Calculations on a (11-20)-oriented surface of Mg3Ga2S6 (R3) with band alignment in G0W0 (on r2SCAN's bands) yield a surface ionisation energy by G0W0 of 7.58 eV and a surface electron affinity by G0W0 at the most stable face of 3.59 eV.
With r2SCAN+rVV10, we obtain for half-Heusler LuAuPb a volume of 24.8 Å³/atom.
With GW (G0W0 from LDA), we obtain for InScN2 (P3m1) (-2% uniaxial strain along [1-100]) a computed band gap of 2.25 eV.
With DFT-r2SCAN, we obtain for Sr2ZnF6 (I4/mmm) a magnetic moment of 0.00 μB/atom.
With r2SCAN+U, we obtain for LiCo2O4 (P2/m) a computed band gap of 1.43 eV.
With DFT-PBE, we obtain for Rh3TlB (Pm-3m) a density of 11.97 g/cm³, an energy above competing phases of 3 meV/atom, a cohesive energy of 5.25 eV/atom and a states at Fermi level of 0.74 per eV per atom.
Calculations on Rb2CdGeO4 (I-4) with DFT-r2SCAN yield a volume of 17.8 Å³/atom.
With DFT-r2SCAN, we obtain for WHfN2 (P-6m2) a lowest optical phonon at the zone centre (negative if imaginary) of 126.0 cm⁻¹.
With r2SCANh, we obtain for K2LiYP2 (P-4m2) a volume of 26.9 Å³/atom.
With DFT-r2SCAN, we obtain for P2O5 (Fdd2) a volume of 12.7 Å³/atom. Measurements on P2O5 (Fdd2) find a volume of 12.45 Å³/atom (diffraction).
With r2SCAN+U, we obtain for Sr7Fe2O10 (I4/mmm) a density of 4.99 g/cm³ and an energy above competing phases of 27 meV/atom.
With Stillinger-Weber (force field), we obtain for Hg2SeTe (P3m1) (on the lattice of Cd2SeTe) a lowest optical phonon at the zone centre (negative if imaginary) of 41.24 cm⁻¹.
With DFT-r2SCAN, we obtain for W7Ta (P-4m2) a volume of 16.4 Å³/atom.
Calculations on SrIn (Pm-3m) with DFT-PBEsol yield a volume of 32.0 Å³/atom.
Calculations on RhReAs2Te2 (P21) with DFT-r2SCAN yield a computed band gap of 0.42 eV.
With r2SCAN+rVV10, we obtain for CsSnI2Cl (Pnma) a volume of 38.6 Å³/atom.